MgTi4S8 (C2/m) was studied in r²SCAN, where its position of the reflectivity dip equals 440 nm and its reflectivity at the bottom of the spectral dip equals 21 %.

rhombohedral Zr₂BSe (R3̄m) was studied in r²SCAN, where its rigidity modulus equals 94.4 GPa, its Young's modulus (Y) equals 229 GPa, its Poisson's ratio (μ) equals 0.21, its ρ equals 6.41 g cm⁻³, its bulk modulus equals 134 GPa and its universal anisotropy factor AU equals 0.28.

AgInS2 (Pna21) was studied in r2SCAN shifted to the HSE06 gap, where its calculated absorption onset relative to the band gap equals 0.07 eV, its photon energy at which the direct absorption coefficient reaches 10 μm⁻¹ equals 3.04 eV, its direct absorption coefficient at 589 nm equals 5.4 per μm and its ideal solar cell efficiency for a 0.5 μm thick absorber with direct absorption only equals 28.2 %.

HgTl (Pm-3m) was studied in r²SCAN, where its σ_abs/V for a small spherical nanoparticle in water at λ = 400–700 nm equals 25 μm²/μm³ and its σ_abs/V for a small spherical nanoparticle in water at λ = 700–1350 nm equals 1.9 μm²/μm³.

tetragonal Ru₂AgZn₉ (P4/mmm) was studied in r²SCAN, where its plasma frequency equals 4.16 eV, its rms Fermi velocity ⟨v_F²⟩^(1/2) equals 5.32 ×10⁵ m/s, its resistivity–mean free path product (ρλ) equals 16.3 ×10⁻¹⁶ Ω m², its minimum plasma energy ħω_p equals 3.32 eV, its ωp,max equals 4.52 eV and its resistivity × MFP along the best axis equals 13.9 ×10⁻¹⁶ Ω m².

CH3NH3TlGe2Cl5F (P1) was studied in r2SCAN+rVV10, where its ρ equals 3.24 g cm⁻³, its decomposition energy ΔEd (compound minus competing phases) equals 43 meV/atom and its cohesive energy Ec equals 3.47 eV per atom.

Within r2SCAN with HSE06 band edges, AlGaN₂(0001) with a Ti₃Ga overlayer (remark: this method failed its lab check) is found to have a Schottky barrier Φn of 1.21 eV and a Schottky barrier Φp of 2.98 eV.

double perovskite Sr₂CaWO₆ (P2₁/c) was studied in r2SCANh, where its V/N equals 13.8 Å^3/atom. When it is measured, the volume is 13.84 Å³/atom (293 K, diffraction).